Simulation summary

compound & space group & system & method & remark & result & measured \\
\hline
ScGa$_{2}$AlO$_{6}$ (scandium gallium aluminum oxide) & #146 & - & GLLB-SC & doubtful & directionally averaged hole effective mass (harmonic mean) 1.216 m₀ & - \\
Pb2SnF6 & Cm & - & r2SCAN & - & average volume per atom 17.2 Å³/atom & - \\
potassium dichloroargentate (KAgCl$_{2}$) & #123 & - & r2SCAN & doubtful: it includes the strain energy of another functional's geometry & energy relative to the composition-weighted average of AgCl and KCl in their Fm$\bar{3}$m forms 78.40 meV per atom & - \\
Li$_{7}$Mg$_{2}$F$_{11}$ (lithium magnesium fluoride) & #1 & - & r2SCAN & - & theoretical energy band gap 9.03 eV & - \\
zinc fluoride (ZnF$_{2}$) & #60 & temperature: 300 & Boltzmann equation in r2SCAN & - & Tr(κ$_{L}$)/3 (r2SCAN, T = 300 K) 5.22 W/(m K) & - \\
6H-silicon carbide & #186 & +0.8% biaxial strain in the (11-20) plane & PBEsol & - & theoretical minimum direct band gap 2.973 eV & unstrained SiC (3C, F-43m): smallest direct gap = 6.0 eV (298 K) \\
Zr$_{2}$In$_{2}$Pb$_{5}$C (zirconium indium lead carbide) & #164 & - & r2SCAN & - & density ρ 9.55 g/cm3; energy above the lowest-energy combination of other phases 90 meV per atom; cohesive energy (E$_{coh}$) 4.04 eV/atom; DOS at the Fermi level 0.52 per eV per atom & - \\
HfCuSi$_{2}$ (hafnium copper silicide) & #129 & - & r2SCAN+rVV10 & - & magnetization M 0.00 Bohr magnetons per atom & - \\
ZrGeTe$_{3}$Se & #11 & - & r2SCAN, averaged at 300 K & - & average effective mass of holes 0.47 m₀ & - \\
CsCl-type nickel monoaluminide & - & at 7.5 GPa & PET-OMAD-S (machine-learned potential) & - & Hill-averaged shear modulus G$_{H}$ 72.75 GPa; Young's modulus E in the Hill approximation 193.6 GPa; elastic constant C$_{11}$ 228.7 GPa; elastic constant C$_{12}$ 170.9 GPa; elastic constant C$_{44}$ 132.5 GPa; Poisson's ratio (Hill) 0.330 & NiAl (Pm-3m) at ambient pressure: shear modulus = 71.5 GPa (polycrystal, 295 K), C12 = 143.2 GPa (single crystal); NiAl (B2, Pm-3m) at ambient pressure: Young's modulus = 188 GPa (polycrystal, 298 K, stoichiometric); NiAl (Pm-3m) at ambient pressure: C11 = 212 GPa, C44 = 116 GPa, Poisson's ratio = 0.318 (ultrasonic pulse-echo) \\
rock-salt RbCl & Fm-3m & - & r2SCAN & - & average volume per atom 36.0 Å³/atom & volume = 35.60 Å³/atom (diffraction) \\
Rb2MnPdF6 & Fm-3m & - & r2SCAN+U & - & density ρ 4.78 g/cm3; energy above the lowest-energy combination of other phases 39 meV per atom & - \\
YAgO$_{2}$ (yttrium silver oxide) & #166 & - & HSE06 & without LO-TO splitting & ω$_{max}$(Γ) 608 cm^-1 & - \\
B2 CdCa & #221 & - & r2SCAN & doubtful & average Fermi velocity 7.189 10⁵ m/s & - \\
Sc$_{2}$MoCo$_{3}$Sb$_{3}$ (scandium molybdenum cobalt antimonide) & #156 & - & PBE & - & average volume per atom 18.1 Å³/atom & - \\
AlBN$_{2}$ & #156 & -2% uniaxial strain along [11-20] & GW (G0W0@PBE) & - & theoretical minimum direct band gap 6.547 eV & - \\
KBi intermetallic & #123 & - & r2SCAN & - & lowest of the three principal plasma energies 2.17 eV; planar-surface α$_{s}$ 48 %; localized surface plasmon resonance quality factor −ε$_{1}$/ε$_{2}$ at 1550 nm 0.87; reflectivity R(λ = 1550 nm) 56 %; reflectance contrast between polarisations at 1550 nm 25 points; plasma frequency anisotropy ω$_{p}$,mid/ω$_{p}$,max along the principal axes 1 & - \\
Ta$_{3}$Ti$_{2}$C$_{3}$N$_{2}$ & #160 & - & r2SCAN & - & density ρ 11.10 g/cm3; energy above the lowest-energy combination of other phases 57 meV per atom; cohesive energy (E$_{coh}$) 7.70 eV/atom; DOS at the Fermi level 0.36 per eV per atom & - \\
Rb$_{2}$AgBiBr$_{6}$ (rubidium silver bismuth bromide) & #225 & - & r2SCAN+rVV10 & - & density ρ 4.59 g/cm3; energy above the lowest-energy combination of other phases 31 meV per atom; cohesive energy (E$_{coh}$) 2.85 eV/atom & - \\
RbMgNbO4 & P21/m & - & r2SCAN+rVV10 & - & average volume per atom 15.3 Å³/atom & - \\
BaNb$_{2}$P$_{2}$ (barium niobium phosphide) & #139 & - & r2SCAN & - & density ρ 5.72 g/cm3; energy above the lowest-energy combination of other phases 80 meV per atom; cohesive energy (E$_{coh}$) 5.34 eV/atom; DOS at the Fermi level 0.42 per eV per atom & - \\
Pt$_{2}$Al$_{3}$ intermetallic & #194 & - & r2SCAN & - & average volume per atom 17.0 Å³/atom & - \\
Ge3SSeTe & P3m1 & - & PBEsol & - & a 3.964 angstrom; c 9.643 angstrom; density ρ 5.777 g/cm3; mean NN distance 2.762 angstrom; shortest nearest-neighbor distance 2.695 angstrom & - \\
ScPd$_{2}$Si$_{2}$ (scandium palladium silicide) & #139 & (112) surface plane & r2SCAN & - & E$_{surf}$ 1.41 J m⁻² & - \\
Ru$_{2}$OsIr$_{3}$Zn$_{2}$ intermetallic & #187 & - & PBE & - & bulk modulus K 268 GPa & - \\
Sr4Se3S & R-3m & - & r2SCAN+rVV10 & - & average volume per atom 29.6 Å³/atom & - \\
BiNi$_{3}$Se$_{6}$ (bismuth nickel selenide) & #148 & - & r2SCAN, from the Fermi surface & - & directionally averaged Drude plasma energy 1.31 eV & - \\
BaPb$_{4}$P$_{3}$O$_{13}$H & #173 & - & r2SCAN & - & average volume per atom 14.8 Å³/atom & - \\
LuPb$_{2}$SbO$_{6}$ & #146 & - & DD-r2SCANH with spin-orbit coupling & - & excess of the smallest direct bandgap over the fundamental bandgap at the DD-r2SCANH level 0.00 eV & - \\
ordered Ba$_{0.75}$Ca$_{0.25}$Br$_{2}$ & #215 & - & r2SCAN+rVV10 & - & average volume per atom 35.9 Å³/atom & - \\
ThSnI$_{6}$ (thorium tin iodide) & #163 & - & r2SCAN & - & magnetization M 0.00 Bohr magnetons per atom & - \\
Rb$_{4}$TiSe$_{4}$ (rubidium titanium selenide) & #114 & no spin & PBE & - & average volume per atom 38.7 Å³/atom & - \\